| formula | unit cell volume [Å³], experimental |
|---|---|
| La5Si3 (Cr5B3 type, I4/mcm, Z = 4) | 888 |
| Ga4Fe3 (C2/m, Z = 6, diffraction) | 583 |
| V2Zn3TePb3O14 (P321, Z = 1, 293 K, diffraction) | 332.8 |
| KBH5C5NOF4 (Pbcm, Z = 4, 98 K, diffraction) | 828.7 |
| CdAs2HF13 (P21/c, Z = 4, 200 K, diffraction) | 895.2 |
| C3H3O2N3 (P21/c, 44 atoms per cell, diffraction) | 438.8 |
| NdInCu2 (Fm-3m, Z = 4, diffraction) | 305.6 |
| CoF2 (rutile, P42/mnm, 6 atoms per cell) | 70.17 |
| Sr4Re2NiO12 (R-3m, hexagonal axes, Z = 3, diffraction) | 707.4 |
| Ca2GeO4 (olivine, Pnma, Z = 4, 300 K, Pnma setting, synchrotron powder XRD) | 406.2 |
| C (diamond, Fd-3m, 8 atoms per cell, 293 K) | 45.27 |
| Cs2KBiF6 (Fm-3m, Z = 4, diffraction) | 873.2 |
| USb2 (tetragonal, P4/nmm, 6 atoms per cell) | 159.9 |
| Lu2O2S (hexagonal, P-3m1, Z = 1) | 76.29 |
| La3GeI3 (I4132, 56 atoms per cell, diffraction) | 2002 |
| CsCl (Pm-3m, Z = 1, 300 K) | 68.94 |
| GdRh5 (CaZn5 type, P6/mmm, 6 atoms per cell, low-temperature form, X-ray diffraction) | 99.6 |
| C10H14B2Cl4N2O4Pt (P-1, 37 atoms per cell, 293 K, diffraction) | 433.2 |
| K3Nb2S11 (C2/c, Z = 8, diffraction) | 3336 |
| CeS (cubic, Fm-3m, 8 atoms per cell) | 192.9 |
| Sr3Li4Sb4 (Immm, 22 atoms per cell, diffraction) | 579.7 |
| GaH6C2SeCl3 (Pbcm, 52 atoms per cell, 120 K, diffraction) | 815.6 |
| CsDyS2 (R-3m, hexagonal axes, Z = 3) | 342.4 |
| NiBr2 (R-3m, hexagonal axes, Z = 3, X-ray diffraction) | 216.7 |